DFT results

## zinc-blende mercury selenide (F-43m, cubic), at 2 GPa
Stillinger-Weber (force field) results
volume: 27.1 Å³/atom
expt.: HgSe (F-43m) at ambient pressure: volume 27.98 Å³/atom (diffraction)

## ZrTiN (Pmn21, orthorhombic)
r2SCAN results
remark: without LO-TO splitting
highest zone-center phonon frequency: 571 cm-1

## silicon carbide (Cmmm, orthorhombic)
r²SCAN+D3(BJ) results
longest distance from C to its first shell of neighbours: 1.370 Å

## LuAgTe2 (P2/m, monoclinic)
HSE06 results
computed band gap: 1.47 eV

## Bi2ICl (C2/m, monoclinic), temperature: 600, bands: hse06, doping: 20
Boltzmann transport at a constant relaxation time (r²SCAN's bands fitted to HSE06's, with spin-orbit coupling) results
Seebeck coefficient with 10²⁰ holes per cm³ at 600 K from the bands alone: 91 μV/K
conductivity mass with 10²⁰ holes per cm³ at 600 K: 0.43 mₑ
complexity factor with 10²⁰ holes per cm³ at 600 K: 0.8
peak power factor with holes at 600 K for 10 fs: 5.3 μW/(cm K²)
peak power factor with holes at 600 K for 10 fs along the best axis: 14.6 μW/(cm K²)
ratio of the best axis's peak power factor with holes at 600 K to the worst axis's at that doping: 294.8

## cobalt metaborate (I-4, tetragonal), double counting: following, kelvin: 600
PBEsol+DMFT at 600 K results
magnetic ions' share of the states at the poorer edge of the gap by DMFT, taken as 0 if there is no gap or a wide band sets it: 93 %
mean lasting moment of the Co atoms by DMFT: 2.9 μB

## Cs2Mn2Au15 (R-3m, rhombohedral)
r2SCAN results
density: 13.78 g/cm³
energy above competing phases: 128 meV/atom
cohesive energy: 3.20 eV/atom
states at Fermi level: 0.27 per eV per atom

## rhenium tetrafluoride (C2/m, monoclinic)
r2SCAN results
formation energy: -2.16 eV/atom

## Zr5Ti9S28 (C2/m)
r²SCAN, of the electrons alone, at long wavelengths results
birefringence: 1.313
refractive index: 3.470

## Zn2FeO3 (P21, monoclinic)
r²SCAN+U results
formation energy: -1.59 eV/atom

## AgMnF4 (P21/c, monoclinic)
r2SCAN results
volume: 13.0 Å³/atom

## Pb2HfSnO6 (R3, rhombohedral)
r²SCAN with spin-orbit coupling results
share of the conduction edge's spins on one axis in r2SCAN: 74 %
spin splitting at the conduction edge in r2SCAN: 11 meV
share of the valence edge's spins on one axis in r2SCAN: 87 %
spin splitting at the valence edge in r2SCAN: 4 meV
Rashba coefficient of the conduction edge in r2SCAN: 0.28 eV Å

## palmierite-type strontium phosphate
HSE06 results
computed band gap: 7.44 eV

## CsCuCd2Te3 (P2221, orthorhombic)
r²SCAN+rVV10 results
volume: 34.3 Å³/atom

## Sr (Fm-3m)
vdW-DF2 results
volume: 50.3 Å³/atom
expt.: volume 56.32 Å³/atom (diffraction)

## CaGeTe2 (P4/mmm, tetragonal)
r²SCAN+rVV10 results
volume: 29.4 Å³/atom